1. triclinic K₆InSb₃ (P1, No. 1): r²SCAN+rVV10 centre of gravity of the occupied Sb 5s states with respect to the top of the valence band -7.89 eV, electron occupation of the 5p subshell per antimony atom 4.4, centre of gravity of the occupied Sb 5p states with respect to the top of the valence band -0.71 eV
2. monoclinic BaHfSb₂O₈ (C2/m, No. 12), (001) biaxial strain, ε = -1.5%: MACE-MPA-0+D3(BJ) (machine-learned potential) atomic volume 16.9 Å³ per atom
3. C16H16N6O12 (P-1): r²SCAN+rVV10 dNN(H–N) 1.02 Å, dNN(C–H) 1.08 Å, dNN(O–N) 1.22 Å, dNN(C–O) 1.25 Å, closest C–C contact distance 1.38 Å
4. 1L-Bi₂Se₃/Cd(0001) interface: r²SCAN+rVV10 work of separation without relaxation 0.475 J/m^2, out-of-plane spacing between the 2D layer and the electrode 3.025 Å, work function Φ of the contact 4.035 eV, sheet-induced vacuum level shift 0.541 eV
5. cubic RuPdP (F-43m, No. 216): HSEsol mean density of states in a window of roughly ±0.2 eV centred on EF 0.308 states/eV per atom, mean Fermi speed 9.074 10⁵ m/s
6. Pd(111)/SrSiO₃(10-1) Schottky contact: r²SCAN+rVV10 with HSE06 band edges (remark: this method failed a lab check: a barrier's change between two metals on one substrate) n-SBH 2.67 eV, p-SBH 3.79 eV
7. monoclinic CuCrO₃ (C2/m, No. 12): r²SCAN+U heat of formation -1.51 eV atom⁻¹
8. hexagonal RhCo₃ (P-6m2, No. 187): LDA total magnetic moment per atom 1.29 Bohr magnetons per atom
9. Bi2CuF12 (P-1): r²SCAN+rVV10 total magnetic moment per atom 0.07 Bohr magnetons per atom
10. hexagonal Zn₂In₂S₅ (P6₃mc, No. 186): r²SCAN+rVV10 E_above_hull 85 meV atom⁻¹, E_coh per atom 3.45 eV atom⁻¹, crystallographic density Dx 4.41 g cm⁻³
11. monoclinic Ba₂Fe₃RuGe₄ (C2, No. 5), double counting: fixed, bands: r2scan, kelvin: 600: r²SCAN+DMFT at 600 K with a fixed double counting smaller of the magnetic-ion shares of the valence and conduction band edge states in DMFT, taken as 0 when no gap exists or a wide band sets it 0.00 %
12. Ta(110) on KBr(001) (rock salt structure): r²SCAN+rVV10 (remark: this method failed a lab check: a work of adhesion's change between two substrates) ideal work of separation 0.44 J/m^2, effective work of adhesion min(W_sep, 2γ_metal) 0.44 J/m^2, contact angle θ 148 deg
13. tetragonal Ta₄Rh₅Sb₅ (I-4, No. 82), T = 300 K: r²SCAN 3rd-order/2nd-order force ratio in percent for thermal displacements with classical statistics 12, 4ph percentage of the scattering rate of heat-carrying modes 2, wave-like tunneling share of κL in percent 1
14. film of MgAl₂O₄(100) on InP(100), coincidence cell 2: r²SCAN+rVV10 shortest interfacial contact distance 2.14 Å
15. monoclinic Pd₆CuSb₂ (C2/m, No. 12): r²SCAN interband part of Im ε(ω) at a photon energy of 3 eV 9.8, interband part of Im ε(ω) at a photon energy of 5 eV 6.6
16. CuF2 (C2/m): r²SCAN dNN(Cu–F) 1.87 Å
17. Ta2ZrMoP4 (Pmm2), on the lattice of Ta2NbMoP4: WC mean density of states in a window of roughly ±0.2 eV centred on EF 0.267 states/eV per atom
18. rhombohedral ordered Mg₀.₅Zn₀.₅O (R-3m, No. 166): G0W0 from r²SCAN (with r²SCAN's spin-orbit coupling added) theoretical lowest direct energy gap at the G0W0 level including spin–orbit interaction 5.73 eV, theoretical minimum direct gap minus fundamental gap from G0W0 with spin-orbit coupling 0.44 eV
19. orthorhombic Na₂HoWO₄(PO₄) (Ibca, No. 73): r²SCAN CBM effective mass 3.80 m_e
20. monoclinic Zn₂Ti₃O₈ (C2/m, No. 12), conduction electrons: r²SCAN + SOC (PF/τ)_max (300 K) 6.3 ×10¹⁰ W/(m K² s), (PF/τ)_max (600 K) 18 ×10¹⁰ W/(m K² s), (PF/τ)_max (900 K) 29 ×10¹⁰ W/(m K² s)
21. cubic C (carbon) (Fd-3m, No. 227): PBE νTO(Γ) 1290 cm⁻¹, zone-centre longitudinal optic mode frequency 1290 cm⁻¹; vs expt.: zone-centre TO phonon = 1333 cm⁻¹ (diamond, natural diamond, Raman), zone-centre LO phonon = 1332 cm⁻¹ (diamond)
22. In2S2Se (C2/c), (001) surface, 6.0 Å film: PBEsol theoretical VBM–CBM gap 1.05 eV
23. LiPdRhF6 (P-31c): r²SCAN effective mass of holes in the a–b plane 14 m_e, hole eff. mass (c direction) 6.6 m_e
24. monoclinic Si (silicon) (C2/m, No. 12): r²SCAN b-axis electron effective mass 0.15 m_e, electron effective mass at 11° from [101] 0.34 m_e, electron effective mass at 30° from [10−1] 2.0 m_e; vs expt.: Si (Fd-3m): electron mass = 0.26 mₑ (a conductivity mass)
25. monolayer ZrSeS stacked on monolayer PdSe₂: r²SCAN+rVV10 binding energy per unit area 13.94 meV/Å^2, d_interlayer 3.233 Å, interface dipole 0.10 eV
26. Magnéli phase tetravanadium heptoxide, (001) facet, terminated by O over VO: r²SCAN tensile surface stress τ averaged over in-plane directions 1.0 N/m
27. a-Si₀.₉₄Ti₀.₀₆O₁.₁₅N₀.₅₆₇: r²SCAN (remark: a learned potential made the glass) theoretical band gap including tail states 2.290 eV
28. cubic MgTiRhGa (F-43m, No. 216): r²SCAN averaged LO-phonon energy ELO 29 meV
29. tetragonal Ti₂SiAsTe₂ (P-4m2, No. 115): r²SCAN+rVV10 G 35.7 GPa, Young's modulus 87.2 GPa, Poisson's coefficient ν 0.22, crystallographic density Dx 5.98 g cm⁻³, bulk modulus of elasticity 41.1 GPa, universal anisotropic index 2.9
30. hexagonal ZnTe (zinc telluride) (P6₃mc, No. 186): HSE06 theoretical VBM–CBM gap 2.24 eV; vs expt.: ZnTe (zincblende, F-43m): band gap = 2.28 eV (300 K)
31. monoclinic AsTeSe₄ (C2/m, No. 12): r²SCAN+rVV10 average net Bader charge per As atom 0.63 e, average net Bader charge per Te atom 0.87 e, average net Bader charge per Se atom -0.38 e
32. K2CoCl2F4 (C2/m): r²SCAN+U E_above_hull 129 meV atom⁻¹, crystallographic density Dx 2.84 g cm⁻³